DFT results

| compound | symmetry | system | measured | method | remark | result |
|---|---|---|---|---|---|---|
| Tl2FeAuCl6 | I4/mmm | - | - | r2SCAN+U+rVV10 | - | volume 25 Å³ per atom |
| cubic cadmium(II) telluride | - | (001) plane strained biaxially by +0.5% | unstrained CdTe (F-43m): band gap 1.45 eV (bulk) | HSE06@PBE | - | computed smallest direct gap 1.407 eV |
| wurtzite AlN | P63mc | +2% biaxial strain in the (0001) plane | unstrained AlN (P63mc): volume 10.43 Å³/atom (diffraction) | MEAM (force field) | - | volume 11 Å³ per atom |
| Li2SrNi2Si2 | R-3m | - | - | DFT (r2SCAN) | - | volume 17 Å³ per atom |
| Li5Hg2Bi5 | P4mm | - | - | r2SCAN+rVV10 | - | formation energy -0.3 eV per atom |
| Cs3NiO2(O2)2 | P-1 | - | - | r2SCAN+U | - | density 4.00 g/cm³; energy above competing phases 9 meV/atom |
| GaAlSiO5 | P-1 | - | - | DFT (PBEsol) | - | formation energy -2.6 eV per atom |
| KSbP2S6 | P2_1 | - | - | r2SCAN+rVV10 | without LO-TO splitting | highest zone-center phonon 669 cm⁻¹ |